Calculated properties

Y3GaC3 (Pmma)
functional: r²SCAN
volume: 18 Å³/atom

Ca₂Cu₂PAs (P6̄m2)
functional: BLYP
volume: 20 Å³/atom

Mg₀.₂₄₄Ge₀.₇₅₆Te (R3m), randomly mixed alloy
functional: r²SCAN+rVV10
volume: 27 Å³/atom

TiPdAu₄ (C2/m)
functional: r²SCAN
volume: 17 Å³/atom

Mg₄Co₂Zn₃Cd₃ (R3̄m), (1+1) SL
functional: r²SCAN
remark: doubtful
volume: 18 Å³/atom

Hf4CoNi3Si4 (Pmm2)
functional: HSE06
volume: 16 Å³/atom

K3Cu2PdBr9 (P-3m1)
functional: r²SCAN+rVV10
volume: 27 Å³/atom

Nb₅As₄ (I4/m)
functional: r²SCAN
volume: 19 Å³/atom

MgZnGeS₄ (I4̄), [110] axis strained uniaxially by -2.4%
functional: PBEsol
volume: 21 Å³/atom

CuAlS2 (P-4m2)
functional: LDA
volume: 18 Å³/atom
measured: CuAlS2 (I-42d): volume 18.38 Å³/atom (diffraction)

Sr₃CdIrO₆ (R3̄c)
functional: r²SCAN
volume: 14 Å³/atom

Y₄GaTe₂S (P2/m)
functional: r²SCAN+rVV10
volume: 26 Å³/atom

ZrCu₃S₄ (P4̄3m)
functional: r²SCAN
volume: 21 Å³/atom

Ba2IrAu (P21/m)
functional: r²SCAN
volume: 33 Å³/atom

strontium hexafluorosilicate (Fm3̄m)
functional: r²SCAN
volume: 17 Å³/atom

ScY₂AlGaN₅ (Cm)
functional: r²SCAN+D3(BJ)-ATM+SOC
volume: 14 Å³/atom